Computed values

ordered BeTe0.8S0.2 (C2) | r²SCAN+rVV10 | cell volume per atom 20.6 A^3/atom
Ta3Nb5Au2 (Amm2) | DFT (PBEsol) | cell volume per atom 17.4 A^3/atom
AlMoSiN (P6_3mc) | r2SCAN meta-GGA | cell volume per atom 12.0 A^3/atom
Mg2HgS2Te (Cm) | WC | cell volume per atom 26.4 A^3/atom
Mg2SnSiN4 (I-42m), at 4.5 GPa | r2SCAN meta-GGA | cell volume per atom 11.7 A^3/atom
Na3PaI2Cl6 (C2/m) | r²SCAN+rVV10 | cell volume per atom 31.1 A^3/atom
YGa3Al2N6 (P-4m2) | DFT (PBEsol) | cell volume per atom 12.0 A^3/atom
MgTiSi2O7 (C2) | rigid-ion Morse (force field) | cell volume per atom 10.9 A^3/atom
Ni2Cr2Se5 (C2/c) | r²SCAN+rVV10 | cell volume per atom 18.0 A^3/atom
Cs2Ag2HfSe4 (C222) | DFT (PBEsol) | cell volume per atom 30.4 A^3/atom
ThPuBr5 (P2_1/m) | r²SCAN+rVV10 | cell volume per atom 30.0 A^3/atom
orthorhombic SrPbO3 (Pnma) | HSE06 hybrid DFT | cell volume per atom 14.5 A^3/atom; vs experimental value: volume 14.54 Å³/atom (diffraction)